First-principles data

Ge2SeTe in R3m / r²SCAN+rVV10 / V/N 25 Å³/atom
AgAuLi2 in Fm-3m / r²SCAN+rVV10 / calculated band-gap energy 0.0 eV
C2HfSi in R3m / MACE-MPA-0 (machine-learned potential) / minimum optical phonon frequency ω_min at the Γ point (imaginary modes negative) 65.98 1/cm
LaAuIn2 in Cmcm / PBE / density 9.30 g/cc / energy above the convex hull of competing phases 13 meV per atom / atomization energy per atom 3.57 eV atom⁻¹ / DOS at E_F 0.48 per eV per atom
Mo2NbTi in Cmmm / LDA / density of states within about 0.2 eV of the Fermi energy 1.034 states/eV per atom / mean Fermi velocity ⟨v_F⟩ 4.181 10⁵ m/s
RbNa2SbS4 in I-42m / HSE06 / calculated band-gap energy 3.5 eV
BaPtRa7 in I4mm / r²SCAN / ΔE_f -0.2 eV atom⁻¹
K2MoSe4 in P21/m / an optimally tuned hybrid (PBE-based) / tuned percentage of short-range HF exchange 22.6 % / spread Ω of the Wannier function used in the optimal tuning 2.72 Å²
Lu2ScIr3 in P-3m1 / PBEsol with the coupling to phonons / Sommerfeld coefficient 4.98 mJ/(mol K²)
InS in P63/mmc / r²SCAN+D3(BJ) / calculated minimum direct band gap 1.271 eV; vs measured: InS (Pnnm): smallest direct gap 2.44 eV (single crystal, 300 K, optical measurements)
NaCl-type cesium fluoride / PBEsol / bulk elastic modulus 26 GPa; vs measured: bulk modulus 23.5 GPa (NaCl structure, 298 K, adiabatic)
Ge2O10V3 in P42/mnm / r²SCAN+U / calculated smallest direct band-gap energy E_g,dir 1.22 eV
rock-salt lanthanum phosphide / PBE / V/N 28 Å³/atom; vs measured: volume 27.18 Å³/atom (diffraction)
K2Pt3 in P-3m1 / r²SCAN+rVV10 / net spin moment 0.0 Bohr magnetons per atom
rock-salt niobium carbide in Fm-3m / PET-MAD-S 1.6 (machine-learned potential) / longitudinal wave velocity of the polycrystalline aggregate 6.789 km s⁻¹ / polycrystalline transverse sound velocity 3.697 km s⁻¹ / Debye temperature Θ_D from the average sound velocity 545.6 K; vs measured: Debye temperature 761 K (calorimetric, per gram-atom basis, average or preferred value, low-temperature heat capacity)
cobalt phosphorus trisulfide in C2/m / r²SCAN / TDDFT reflectance at 58.4 nm 15.7 % / TDDFT reflectance at 30.4 nm 0.29 % / TDDFT absorption depth at 58.4 nm 13.2 nm / TDDFT absorption depth at 30.4 nm 92.4 nm / α⁻¹(30.4 nm)/α⁻¹(58.4 nm) 7.0
AsLaNi in P-6m2 / PBE / V/N 21 Å³/atom
double perovskite Ba2YBiO6 in Fm-3m / HSE06 / calculated smallest direct band-gap energy E_g,dir 3.86 eV
mercury(II) molybdate in C2/c / r²SCAN / density 7.24 g/cc / energy above the convex hull of competing phases -63 meV per atom / atomization energy per atom 4.49 eV atom⁻¹
Ni5Sb3Sr in Cmcm, compare: mixture / RPBE / V_RPBE 18.81 Å³/atom / RPBE enthalpy of formation ΔH_f at 0 K -0.333 eV atom⁻¹
ErTh3As4 in Pm-3m / r²SCAN / ΔE_f -1.6 eV atom⁻¹
La2NCl3 in Ibam / r²SCAN, of the electrons alone, at long wavelengths / RI 2.021 / Δn 0.101
GeMg3Pd3Sb2 in P3m1 / r²SCAN, from the optical spectrum / Drude plasma energy ħω_p 5.81 eV
HoIO in P4/nmm / r²SCAN+rVV10 / ΔE_f -3.1 eV atom⁻¹